First-principles data

r²SCAN+D3(BJ) run on ScPS4 in P-1, free-standing 2D crystal, 1L nanosheet finished: cleaving energy = 0.3 J/m^2
DFT-r2SCAN run on Eu(SO4)F in Pnma finished: mean Bader charge on europium atoms = 2.31 e, mean Bader charge on sulfur atoms = 4.12 e, mean Bader charge on oxygen atoms = -1.42 e, mean Bader charge on fluorine atoms = -0.77 e
PET-OMat-S (machine-learned potential) run on CaLuZn4 in F-43m finished: arithmetic mean of the Voigt and Reuss shear moduli = 29.59 GPa, E_VRH = 75.98 GPa, C11 = 91.72 GPa, C12 = 42.04 GPa, C44 = 33.26 GPa, Poisson's ratio from the Hill-averaged bulk and shear moduli = 0.284
DFT-HSE06 run on KCeSiS4 in P21/m finished: calculated band-gap energy = 3.3 eV; vs experiment: optical gap 2.68 eV (powder, diffuse reflectance)
DFT-r2SCAN run on monoclinic HfO2 in P21/c, C on O's site next to Ti on Hf's site finished: energy of the lowest-lying structure found with net charge -2 and pair distance 3.84 Å, referenced to the closest pair = 0.57 eV, energy of the lowest-lying structure found with net charge -2 and pair distance 4.02 Å, referenced to the closest pair = 0.68 eV, energy of the lowest-lying structure found with net charge -2 and pair distance 4.24 Å, referenced to the closest pair = 0.63 eV, energy of the lowest-lying structure found with net charge -2 and pair distance 4.36 Å, referenced to the closest pair = 0.67 eV, energy of the lowest-lying structure found with net charge -2 and pair distance 4.45 Å, referenced to the closest pair = 0.62 eV, energy of the lowest-lying structure found with net charge -2 and pair distance 4.49 Å, referenced to the closest pair = 0.44 eV
DFT-HSE06 run on YScAg2Ge2 in P3m1 finished: calculated band-gap energy = 0.0 eV
r²SCAN+U run on KLiPu2O4 in Cmcm finished: convex hull distance ΔE_hull = 10 meV atom⁻¹, density ρ = 7.93 g/cm^3
r²SCAN+rVV10 run on C23H14O in P-1 finished: convex hull distance ΔE_hull = 164 meV atom⁻¹, crystal binding energy relative to isolated atoms = 5.62 eV/atom, density ρ = 1.45 g/cm^3